Calculated properties

r2SCAN+rVV10 predicts that Cs$_{3}$ScSe$_{3}$ in C2/m has an E_above_hull of 0.0 meV per atom, a cohesive energy of 3.75 eV per atom and a density of 3.95 g/cm³.

r²SCAN predicts that CaPdSn$_{4}$ in Cmmm has an imaginary part of the interband dielectric function at 0.5 eV of 85, an imaginary part of the interband dielectric function at 0.75 eV of 46, an imaginary part of the interband dielectric function at 1 eV of 40, an imaginary part of the interband dielectric function at 1.25 eV of 34, an imaginary part of the interband dielectric function at 1.5 eV of 30 and an imaginary part of the interband dielectric function at 2 eV of 20.

r2SCAN+rVV10 gives CsYVS4 in P21/m a computed minimum direct energy gap of 0.46 eV.

r2SCAN+U+rVV10 gives Tl2TiCl5 in Pmmm a number of 6s electrons per thallium atom in filled states of 2.0, an occupied Tl 6s band center relative to the valence band maximum of -4.16 eV, a number of 6p electrons per thallium atom in filled states of 0.7, a number of 3d electrons per titanium atom in filled states of 2.4, a number of 3p electrons per chlorine atom in filled states of 5.5 and an occupied Cl 3p band center relative to the valence band maximum of -2.96 eV.

r²SCAN predicts that IrCu3Zn4 in Pmma has a CIELAB lightness of 84, an a* of 2, a b* value of 9 and a chroma (C*$_{ab}$) of 9.

GGA-PBEsol gives GaAlBAs$_{3}$ in P3m1 a volume of 19.7 A^3/atom.

r²SCAN gives a FeV$_{2}$S$_{4}$(110) slab in C2/m (top layer S, then V) an out-of-plane displacement of outer sulfur atoms (positive away from the slab centre) of 0.13 angstrom.

r2SCAN+rVV10 gives CaTi$_{2}$O$_{4}$(021) (Cmcm)/AlSb(110) (F$\bar{4}$3m) a minimum interfacial distance of 1.83 angstrom and an interfacial dipole of -0.51 eV.

r2SCAN+rVV10 gives aluminum chloride oxide (AlOCl) in Pca2$_{1}$ (calculated at 600 K) a median mean free path of heat carriers of 3.3 nm, a median velocity of the phonons responsible for heat conduction of 3.7 km s⁻¹ and a median τ of heat-carrying phonons of 1.0 ps.

r2SCAN+U predicts that Ba2Mn(PO4)2 in P21/c has an electron DOS effective mass of 0.51 m₀, a conduction band effective density of states N$_{c}$ at 300 K of 9e+18 per cm³, a gap to the next-higher conduction band in the same spin channel of 0.38 eV, a hole DOS effective mass of 14 m₀, a valence-band effective DOS at 300 K of 1.4e+21 per cm³ and an energy separation to the next valence band of the same spin of 0.00 eV.

r2SCAN+rVV10 predicts that melt-quenched amorphous Ge–Sb–Te–Se (44 at.% Ge, 14 at.% Sb, 13 at.% Te and 29 at.% Se) (remark: a learned potential made the glass) has a density of 5.205 g/cm³, a Young's modulus of 32.246 GPa, a mean coordination number of 3.043, an average distance between bonded atoms of 2.577 angstrom and a formation energy per atom of -0.022 eV per atom.

PET-MAD-S 1.6 (machine-learned potential) gives Ta$_{3}$V$_{2}$Re$_{6}$Si in Cmmm a B$_{0}$ of 218 GPa.

r²SCAN predicts that ZrVW in Imma has an absolute value of the nuclear quadrupole coupling constant of vanadium of 2.90 MHz, a highest nuclear quadrupole resonance frequency of vanadium of 0.621 MHz, an EFG tensor eigenvalue V$_{zz}$ for W of 4.98 ×10²¹ V/m² and an EFG asymmetry parameter η at the W site of 0.82.

r²SCAN predicts that Pd7Bi2 in P42/mnm has a number of 4d electrons per palladium atom in filled states of 9.4, an occupied Pd 4d band centre relative to E$_{F}$ of -2.55 eV, a number of 6s electrons per bismuth atom in filled states of 1.7, an occupied Bi 6s band centre relative to E$_{F}$ of -11.27 eV, a number of 6p electrons per bismuth atom in filled states of 3.0 and an occupied Bi 6p band centre relative to E$_{F}$ of -4.30 eV.

Measurements on Ti2O3 (corundum, R-3c) find a band gap of 0.2 eV (optical conductivity). r²SCAN predicts that dititanium trioxide (Ti$_{2}$O$_{3}$) in Immm has a computed electronic band gap of 0.00 eV.

r²SCAN predicts that VCo$_{3}$ in P6$_{3}$/mmc has a nearest-neighbour Co–Co distance of 2.43 angstrom and a shortest V–Co distance of 2.45 angstrom.

r²SCAN gives Sc4CoRhCu2 in R-3m an EFG tensor eigenvalue V$_{zz}$ for Co of 0.61 ×10²¹ V/m², an EFG asymmetry parameter η at the Co site of 0.00, an absolute value of the nuclear quadrupole coupling constant of cobalt of 6.18 MHz, a highest nuclear quadrupole resonance frequency of cobalt of 1.32 MHz, an EFG tensor eigenvalue V$_{zz}$ for Rh of -1.08 ×10²¹ V/m² and an EFG asymmetry parameter η at the Rh site of 0.00.

MACE-MPA-0+D3(BJ) (machine-learned potential) gives Sc2Se2Te in Immm a volume of 25.4 A^3/atom.

r²SCAN predicts that Pt3Pb on InAlAs2(001) has an interfacial energy per unit area (γ$_{int}$) of -0.26 J/m2.

r²SCAN predicts that Ho$_{3}$InN in Pm$\bar{3}$m has a shear elastic modulus of 73.7 GPa, a Young's modulus of 177 GPa, a transverse contraction ratio of 0.20, a density of 9.60 g/cm³, a hydrostatic bulk modulus of 97.7 GPa and a universal anisotropy of 0.02.

MACE-MPA-0 (machine-learned potential) predicts that UPt$_{5}$Al$_{2}$ in I4/mmm (remark: without LO-TO splitting) has an ω$_{max}$(Γ) of 302 cm-1.

r²SCAN predicts that Mg$_{2}$HfIn in P4/mmm has a B$_{0}$ of 73 GPa.

r²SCAN gives Au1 Li10 N3 in P-6m2 a formation energy from the elements of -0.45 eV per atom.

r2SCAN+rVV10 shifted to the HSE06 gap gives K2 Se6 U1 Y2 in C2/m a computed E$_{onset}$ − E$_{g}$ of 0.08 eV, a direct absorption onset at α = 10 μm⁻¹ of 3.87 eV, an absorption coefficient at 589 nm from direct transitions of 0.00 per μm and a limiting efficiency of a 0.5-micrometre-thick solar cell based on the direct absorption spectrum of 4.9 %.